HfCo₅ in F-43m, #216, neutral missing Co atom (V_Co) (16-fold site), 24-atom cell by PBEsol+DMFT → largest local d moment surviving at long times in the paramagnet 1.503 μ_B, maximum equal-time d-shell moment 1.824 μ_B
SrTaAsO₆ in P312, #149 by r²SCAN → electron polaron coupling constant α 2.74, stabilisation energy of the electron polaron 170 meV, polaron mass for electrons 1.2 m0, dimensionless Fröhlich hole–phonon coupling constant 8.57, mean energy of the longitudinal polar phonons 62 meV
V₉O₁₇ in P-1, #2 by r²SCAN (remark: doubtful: the cells may differ in a second way, such as a distortion that only some of them made, so their differences needn't come from the stated change) → electronic DOS in a window of about ±0.4 eV centered on the Fermi energy 0.390 states/eV per atom, largest local magnetic moment (spin contribution) 1.258 μ_B
ordered GdBeGe₀.₅Si₀.₅ in P-6m2, #187 by r²SCAN → number of electrons in occupied 5d states per Gd atom 2.1, mean energy of the filled gadolinium 5d states measured from the Fermi level -2.38 eV, number of electrons in occupied 4f states per Gd atom 7.0, mean energy of the filled gadolinium 4f states measured from the Fermi level -5.22 eV, number of electrons in occupied 4s states per Ge atom 1.1, mean energy of the filled germanium 4s states measured from the Fermi level -9.16 eV
KPrTe₄ in P4/nbm, #125 by GW (G0W0 from r2SCAN) (remark: 4f levels left out) → computed smallest valence-to-conduction band separation at the same k-point 1.99 eV, quasiparticle residue at the top of the valence band 0.77, quasiparticle weight at the conduction band minimum 0.77, computed E_g^SOC 1.09 eV, computed min. direct gap (incl. SOC) 1.92 eV
zircon-type gadolinium arsenate by r²SCAN (remark: without LO-TO splitting) → highest phonon wavenumber at q = 0 (without LO–TO splitting) 877 cm⁻¹ [experiment: highest zone-centre phonon 887 cm⁻¹ (polarised Raman)]
Na2ZnP2O7 in P42/mnm by r²SCAN → B_0 58 GPa
Cu2MnSn3S8 in R-3m by r²SCAN → net spin moment 0.0 μB per atom
Na4Ga3Ge3O12(BH4) in P-43n by r²SCAN → E_hull 78 meV/atom, cohesive energy per atom 4.40 eV atom⁻¹, ρ_calc 3.20 g/cm³
Ti₂VCN₂ in Cm, #8 by PBEsol → ρ_calc 5.486 g/cm³, average distance from each atom to its closest neighbor 2.076 Å, lattice constant a 7.240 Å, lattice constant b 2.860 Å, length of lattice vector c 5.637 Å, β angle of the conventional unit cell 104.5 deg
CdBeSe2 in Pna21, N on Se's site, site 4a at 0.05 0.6 0.66, in the growth that favours it most by r2SCAN with HSE06 band edges → defect formation energy at the valence band maximum (q = +1) 3.14 eV, defect formation energy at the valence band maximum (q = -1) 3.54 eV
MnPSe4 in C2/m, at 300 K by r2SCAN+rVV10 → ω at 50% κ_ph accumulation 55 cm⁻¹, ω at 90% κ_ph accumulation 123 cm⁻¹
LiZnPO₄ (lithium zinc phosphate) in I-4, #82 by PBEsol → formation energy -2.2 eV atom⁻¹
CaPbCr₂O₈ in P-3m1, #164 by r²SCAN → energy separation ΔE to the next valence band 0.37 eV
Yb₄Sb₂O in I4/mmm, #139 by MACE-MPA-0 (machine-learned potential) (remark: without LO-TO splitting) → highest phonon wavenumber at q = 0 (without LO–TO splitting) 246 cm⁻¹
HfO₂ (hafnium oxide) in Pca2₁, #29, F substitutional on O (F_O) by r²SCAN → metastable E(+1/0) - E_VBM 4.79 eV, metastable E(0/-1) - E_VBM 4.61 eV
Mg₃BN₃ (magnesium boron nitride) in P4/mmm, #123 by PET-OMAD-S (machine-learned potential) → bulk elastic modulus 121 GPa
Nb₂Ti₂C₃ in R3m, #160 by PET-OMAD-S (machine-learned potential) → lowest Γ-point phonon frequency excluding acoustic modes (imaginary reported as negative) 99.64 cm⁻¹
In₆MoO₁₂ in R-3, #148 by r²SCAN → elastic stiffness constant C11 248 GPa, elastic stiffness constant C12 132 GPa, elastic stiffness constant C13 126 GPa, elastic stiffness constant C33 289 GPa, elastic stiffness constant C44 79.6 GPa, elastic stiffness constant C14 -15.0 GPa
LaMgAuSn in F-43m, #216 by r²SCAN → formation energy -0.6 eV atom⁻¹
PdO2 in R-3m by r2SCAN+rVV10 → shear modulus of elasticity 48.0 GPa, modulus of elasticity 121 GPa, Poisson ratio 0.26, ρ_calc 6.72 g/cm³, bulk modulus −V(∂P/∂V) 55.1 GPa, universal anisotropy index A^U 6.8 [experiment: PdO2 (rutile, P42/mnm): density 7.44 g/cm³ (powder, pycnometric)]
NaSi (sodium silicide) in C2/c, #15 by r2SCAN+rVV10 → bulk elastic modulus 24 GPa [experiment: bulk modulus 24 GPa (powder, Murnaghan equation of state)]
MoRe₁₆OsAs₄₂ in Cm, #8 by r2SCAN+rVV10 → energy above the lowest-energy combination of other phases 28 meV/atom, D(E_F) 0.23 per eV per atom
RbCr₅S₈ in C2/m, #12 by r²SCAN → square root of the per-axis mean-square displacement (MSD) of Rb at 0 K 0.058 Å, square root of the per-axis mean-square displacement (MSD) of Cr at 0 K 0.042 Å, square root of the per-axis mean-square displacement (MSD) of S at 0 K 0.048 Å